Simulation summary

vdW-DF3-opt2 gives ZrSiS (space group P4/nmm) a compression modulus of 136 GPa. As measured, it has a bulk modulus of 141 GPa (tetragonal PbFCl-type, high-pressure synchrotron XRD).

r²SCAN+rVV10 gives orthorhombic NH4H2PO2 (space group Cmme) a mh* along a of 1.9 m₀, a m*h,∥c of 2.3 m₀ and a b-axis hole effective mass of 3.9 m₀.

r²SCAN gives CuTi2O2(PO4)2 (space group P21/c) a 46 component of the elastic stiffness tensor in Voigt notation of 8.3 GPa.

r²SCAN+rVV10 predicts that monoclinic (PCl6)(P5N4Cl12) (space group P21/m) has a Bader volume averaged over P sites of 5.3 Å³, a Bader volume averaged over N sites of 18.6 Å³ and a Bader volume averaged over Cl sites of 30.7 Å³.